DFT results

We ran r2SCAN+rVV10 with HSE06 band edges on Ag₂SiS₃(101̄) with a ZrS₂(0001) overlayer and found that its band offset VBM(film) − VBM(substrate) is -0.71 eV and its band offset CBM(film) − CBM(substrate) is -1.55 eV.
We ran r2SCAN+U on Co₂NaF₅ [Cmcm] and found that its average QTAIM charge of Na is 0.92 e, its average QTAIM charge of Co is 1.54 e and its average QTAIM charge of F is -0.80 e.
When HfNa₄O₄ [P1̄] is calculated with DFT (r2SCAN), the cohesive energy with SOC is 4.72 eV atom⁻¹.
When Rb3Ag2PdCl9 [P-3m1] is calculated with r2SCAN+rVV10, the atomic volume is 25 Å³ per atom.
We ran DFT (r2SCAN) on RuLi₄H₆ [R3̄c] and found that its 1D u_rms(Li) at 298 K is 0.153 Å, its 1D u_rms(Ru) at 298 K is 0.088 Å and its 1D u_rms(H) at 298 K is 0.171 Å.
We ran DFT (r2SCAN) on AlZn₄Sc [C2/m] (remark: metallic, and in good metals electrons carry most of the heat) and found that its K/G is 2.65, its compressional wave velocity is 4.78 km s⁻¹, its shear sound velocity is 2.39 km s⁻¹, its average speed of sound is 2.68 km s⁻¹, its characteristic Debye temperature Θ is 318 K and its amorphous limit of the lattice thermal conductivity is 0.84 W/(m K).
We ran AM05 on the (101) face of In₄AuNi [P4/mmm] (film thickness 14.6 Å) and found that its DOS within ~0.2 eV of E_F is 0.447 states/eV per atom.
When mobile electrons in ordered GeTe₀.₈Se₀.₂ [C2/m] is calculated with r2SCAN + SOC (remark: The undoped crystal's own electrons and holes change the coefficient by 10 μV/K or more up to 10¹⁸ per cm³ at 300 K, up to 10¹⁹ at 600 K and up to 10²⁰ at 900 K, and the second set's often at heavier doping and lower temperature too. Those values, of which some even have their sign reversed, hang on the gap, and on giving electrons and holes the same relaxation time. r2SCAN usually makes a gap too narrow. HSE06 gives these bands a gap of 0.28 eV), the thermoelectric power (TEP) at 600 K with doping of 1e+18 per cubic centimetre is 59 uV/K, the thermoelectric power (TEP) at 600 K with doping of 1e+19 per cubic centimetre is -90 uV/K and the thermoelectric power (TEP) at 600 K with doping of 1e+21 per cubic centimetre is -106 uV/K.
When Na2Cd2PoO6 [C2/m] is calculated with DFT (r2SCAN), the nearest-neighbour Po–O distance is 2.06 Å, the nearest-neighbour Cd–O distance is 2.29 Å and the nearest-neighbour Na–O distance is 2.44 Å.
We ran r2SCAN+U on Fe₂Ca₂O₇ [Fd3̄m] and found that its Re(ε) at 633 nm is 5.7 and its imaginary permittivity ε″ at 633 nm is 12.
When Fe₂TbSiC [Cmcm] is calculated with DFT (r2SCAN) (remark: 4f moments left out), the max. atomic moment is 1.85 μB, the saturation magnetization is 0.00 T, the abs((N_↑ − N_↓)/(N_↑ + N_↓)) at E_F is 0.00 % and the lowest energy among non-FM spin configurations, referenced to FM is -120 meV per magnetic atom.
We ran r2SCAN+rVV10 on a-Te₅₀Si₂₅S₂₅ (remark: a learned potential made the glass; this method failed its lab check; its conductivities tend to be low) and found that its κ_AF at 600 K is 0.120 W/(m K).
When AgPdO₅As [C2/c] is calculated with DFT (r2SCAN), the position of the reflectivity dip is 460 nm and the reflectance R(λ_dip) is 19 %.
When Al on Mg's site in MgCdO2 [Cm] (site 2a at 0.26 0 0.76, in the growth that favours it most) is calculated with r2SCAN with HSE06 band edges (remark: Its formation energy is below zero at every Fermi level, so either the crystal takes up this defect in bulk, or a competing phase that would limit it isn't listed), the E_f(q = +1, E_F = E_VBM) is -2.64 eV and the E_f(q = 0, E_F = E_VBM) is -0.28 eV.
We ran r2SCAN+rVV10 with HSE06 band edges on NiGe(101) on a CdF₂(111) substrate (remark: this method failed a lab check: a barrier's change between two metals on one substrate) and found that its E_c − E_F at the interface is 0.427 eV and its E_F − E_v at the interface is 4.80 eV.
We ran DFT (r2SCAN) on Y₂Sr₃Ge₃O₁₂ [Ia3̄d] and found that its Y 4d orbital occupancy per atom is 1.2, its mean energy of the filled yttrium 4d states measured from the valence band edge is -2.15 eV, its Ge 4s orbital occupancy per atom is 0.6, its mean energy of the filled germanium 4s states measured from the valence band edge is -6.12 eV, its Ge 4p orbital occupancy per atom is 1.0 and its mean energy of the filled germanium 4p states measured from the valence band edge is -3.26 eV.
When P63/mmc NbSe2(0001) on P63mc CdS(10-10) is calculated with r2SCAN+rVV10 (remark: this method failed a lab check: work of separation), the work of separation (WoS) is 0.322 J/m^2.
When the (110) face of PdNbZr₂ [P4/mmm] (film thickness 7.1 Å) is calculated with hybrid DFT (HSE06), the calculated band gap E_g is 0.0 eV.
When Al₆Ga₂Co [P6̄2m] is calculated with DFT (r2SCAN), the plasma frequency ω_p is 6.37 eV, the rms electron group velocity at E_F is 9.71 ×10⁵ m/s, the resistivity–mean free path product (ρλ) is 12.3 ×10⁻¹⁶ Ω m², the smallest intraband plasma frequency is 4.82 eV, the maximum plasma frequency is 8.66 eV and the ρ_0λ along the best axis is 6.91 ×10⁻¹⁶ Ω m².
We ran DFT (PBEsol) on Pt8Cu [I4/mmm] and found that its elastic stiffness c33 is 355.2 GPa, its elastic stiffness c44 is 106.8 GPa, its Voigt-Reuss-Hill Poisson ratio ν_VRH is 0.359, its longitudinal sound velocity v_l (polycrystalline) is 4.371 km s⁻¹, its polycrystalline transverse sound velocity is 2.048 km s⁻¹ and its Debye temperature from elastic constants is 280.4 K.
We ran PBEsol+D3(BJ) on GaSrCsCl₆ [P312] (remark: doubtful) and found that its harmonic average of the effective mass of holes over crystal directions is 8.160 m₀.
We ran r2SCAN with HSE06 band edges on crystalline Zr3Pb on amorphous ZrO2 (remark: a learned potential made the glass; doubtful) and found that its E_F − E_v at the interface is 4.172 eV.
We ran HSE06+BSE on KLaTi2O6 [C2/m] (remark: doubtful) and found that its binding energy of the first direct exciton is 1.264 eV, its lowest bright exciton energy is 3.919 eV and its RI at 589 nm (incl. excitons) is 1.978.
We ran evGW0@r2SCAN on Zr₂LaKO₆ [Imm2] and found that its calculated direct band gap is 5.891 eV.
In the lab, Bi4O7 (P-1) shows a band gap of 1.82 eV (powder, UV-vis diffuse reflectance). When Bi₄O₇ [P1̄] is calculated with hybrid DFT (HSE06), the calculated band gap E_g is 2.2 eV.
We ran r2SCAN + SOC on Pd₂Ni₇Ca₃ [R3̄m] and found that its anisotropy constant K is -0.12 MJ/m³, its magnetocrystalline energy is -0.019 meV per magnetic atom and its spin-only saturation magnetization μ₀M_s is 0.18 T.
When ZnSr₄Si₃ [Pmm2] is calculated with DFT (r2SCAN), the nearest-neighbour Zn–Si distance is 2.51 Å, the nearest-neighbour spacing d(Si–Si) is 2.53 Å, the nearest-neighbour Sr–Zn distance is 3.26 Å and the nearest-neighbour Sr–Si distance is 3.27 Å.
When GaAlSnO5 [Cm] is calculated with DFT (r2SCAN), the ΔE_f is -2.3 eV atom⁻¹.
We ran DFT (r2SCAN) on GaCu₂BSe₄ [I4̄] and found that its first moment of the normalized copper partial phonon density of states is 124 cm⁻¹, its first moment of the normalized gallium partial phonon density of states is 177 cm⁻¹, its first moment of the normalized boron partial phonon density of states is 516 cm⁻¹ and its first moment of the normalized selenium partial phonon density of states is 176 cm⁻¹.
When PuNiF₆ [R3̄] is calculated with r2SCAN+U, the Ni 3d orbital occupancy per atom is 8.1, the mean energy of the filled nickel 3d states measured from the valence band edge is -1.69 eV, the Pu 6d orbital occupancy per atom is 1.1, the mean energy of the filled plutonium 6d states measured from the valence band edge is -3.77 eV, the Pu 5f orbital occupancy per atom is 4.6 and the mean energy of the filled plutonium 5f states measured from the valence band edge is -1.13 eV.
When Pt₃Ni₄Mo [Immm] is calculated with r2SCAN + SOC, the spin-only saturation magnetization μ₀M_s is 0.34 T.
We ran r2SCAN+rVV10 on Sn₅O₆ [P2₁/c] and found that its elastic constant C44 is 55.7 GPa, its elastic constant C55 is 22.1 GPa, its elastic constant C66 is 32.2 GPa, its elastic constant C15 is -4.9 GPa, its elastic constant C25 is -13.9 GPa and its elastic constant C35 is 7.0 GPa.